Calculated properties

[r²SCAN] W2Ti4C5Si (P3m1), on the lattice of W2Mo4C5Si: D(E) averaged from about 0.4 eV below to about 0.4 eV above EF = 0.482 states/eV per atom
[r²SCAN] Ba2Pd6SbP (R-3m): average volume per atom = 22.2 Å³/atom
[r2SCAN+U] Sr2CoSbO6 (C2/m, no. 12): hole effective mass along [010] = 0.55 m_0, hole effective mass mh* at 2° from [001] = 1.2 m_0, hole effective mass at 2° from the a* axis = 21 m_0
[r²SCAN] Ca4ZnO5 (I4): Vzz(Ca) = -1.64 ×10²¹ V/m², asymmetry parameter of the electric field gradient at Ca = 0.41, Ca quadrupolar coupling constant CQ (absolute value) = 1.62 MHz, highest Ca NQR frequency = 0.342 MHz, Vzz(Zn) = 0.49 ×10²¹ V/m², asymmetry parameter of the electric field gradient at Zn = 0.00
[r2SCAN with HSE06 band edges] SrNH (Pnma), Ba on Sr's site, in the growth that favours it most: E_form (EF at midgap) = 0.41 eV
[PET-OMat-S (machine-learned potential)] Ta5VCo10 (Immm, no. 71), +1.5% biaxial strain in the (001) plane: E(ε) − E(0) = 5.507 meV/atom, direction-averaged in-plane stress σip (positive for tension) = 4.428 GPa
[SCAN+rVV10] AuCuGa2Se4 (I-4): E_form = -0.41 eV per atom
[HSE] CdHgZn2S4 (R3m, no. 160): lowest zone-center optical phonon frequency (negative if imaginary) = 30.59 1/cm
[r2SCAN+rVV10] GeSb2Te4(0001) (R-3m)/Cs2TeCl6(111) (Fm-3m) stack: work per unit area to separate the interface into two free surfaces = 0.20 J/m², shortest distance across the interface = 3.77 angstrom, interface dipole (ID) = 0.20 eV
[GGA-PBEsol] Rb2CaThTe4 (P2/m, no. 10): lowest zone-center optical phonon frequency (negative if imaginary) = 42.26 1/cm, mean high-frequency relative permittivity = 6.053, static refractive index n(0) averaged over directions = 2.460
[r2SCAN+rVV10] Ta3Te2 (I4/mmm), (001) surface, ending in Te over Ta: surface formation energy = 0.25 J/m²
[GGA-PBEsol] CrFeIr2 (Pmmm, no. 47): average volume per atom = 12.7 Å³/atom
[r²SCAN] BaMg2Sn4 (Immm, no. 71): spectral reflectance R(λ) at 450 nm = 58 %, spectral reflectance R(λ) at 550 nm = 53 %, spectral reflectance R(λ) at 633 nm = 50 %, spectral reflectance R(λ) at 650 nm = 51 %
[r²SCAN] W3Mo13 (Amm2): W 5d PDOS at EF (states/eV/W atom) = 0.35, Mo 4d PDOS at EF (states/eV/Mo atom) = 0.44
[r2SCAN with HSE06 band edges] zinc-blende GaAs (F-43m), interstitial K, in the growth that favours it most: formation energy at the VBM for charge state 0 = 4.22 eV
[HSE] huntite-type terbium ferroborate, (11-23)-oriented surface, top layer half a layer of O, then half a layer of Fe, B, 2 O, 2 O (out of 3 O), half a layer of B, Fe, 2 O, 2 O, B (out of BO) and 2 Fe, from the bulk band edges (remark: 4f levels left out): conduction band minimum below the vacuum level = 4.22 eV
[r²SCAN] Zr6RuIr (I4/mmm, no. 139): shear modulus μ = 52.5 GPa, elastic modulus = 138 GPa, Poisson's ratio ν = 0.32, crystallographic density Dx = 8.64 g/cm^3, bulk modulus of elasticity = 124 GPa, universal anisotropy index A^U = 0.28
[HSE] monoclinic Cr3S4: density of states effective mass of holes = 0.80 m_0, effective DOS Nv (T = 300 K) = 1.8e+19 cm^-3
[LDA] trigold nitride (Pm-3m, no. 221): arithmetic mean of the Voigt and Reuss shear moduli = 26.40 GPa, isotropic Young's modulus in the Voigt–Reuss–Hill (VRH) scheme = 74.27 GPa, elastic constant C11 = 234.1 GPa, elastic constant C12 = 81.36 GPa, elastic constant C44 = 10.47 GPa
[r2SCAN+rVV10] CuCl(110) (F-43m)/MgO(100) (Fm-3m) stack: work per unit area to separate the interface into two free surfaces = 0.25 J/m², shortest distance across the interface = 2.91 angstrom, interface dipole (ID) = 0.01 eV
[r²SCAN] La2VN2 (C2/m, no. 12): crystallographic density Dx = 6.71 g/cm^3
[r²SCAN] CeOs2Si2 (I4/mmm, no. 139): density of electronic states at εF = 0.82 per eV per atom
[r²SCAN] La2Rh3Sn5 (Ibam, no. 72), (110)-oriented surface, top layer half a layer of Rh, then Sn: surface formation energy = 1.15 J/m²
[r2SCAN+rVV10] C12H8F12I2N2 (P-1, no. 2): average volume per atom = 12.2 Å³/atom; vs expt.: volume 12.85 Å³/atom (90 K, diffraction)
[r2SCAN+U] La5Ti5O17 (Pnnm): crystallographic density Dx = 5.86 g/cm^3
[GFN1-xTB (tight binding)] Ga8P7Sb (I-42m), +1.6% biaxial strain in the (001) plane: E(ε) − E(0) = 3.550 meV/atom, direction-averaged in-plane stress σip (positive for tension) = 1.510 GPa
[r²SCAN] beta-MoSi2 (P6222): orientationally averaged clamped-ion permittivity = 25.53
[r2SCAN+rVV10] C6H10Cu2N20 (P2_1/c, no. 14), (010)-oriented surface, top layer H, then NH2, from the bulk band edges: surface ionisation energy = 5.38 eV
[r2SCAN+rVV10] C18H16IS8 (P-1, no. 2): imaginary part of the dielectric constant due to interband transitions at 3 eV = 3.1, imaginary part of the dielectric constant due to interband transitions at 5 eV = 1.1
[LDA] orthorhombic AgCNS (remark: doubtful: it includes the strain energy of another functional's geometry): E_form = 0.26 eV per atom; vs expt.: AgCNS (C2/c): formation enthalpy 21.8 kcal/mol
[r2SCAN50] triberyllium dinitride (P6_3/mmc, no. 194): calculated energy gap = 7.66 eV; vs expt.: Be3N2 (Ia-3): band gap 3.8 eV (film, ellipsometry)
[optPBE-vdW] Mg2Ga2Te2Se3 (P-3m1): E_form = -0.70 eV per atom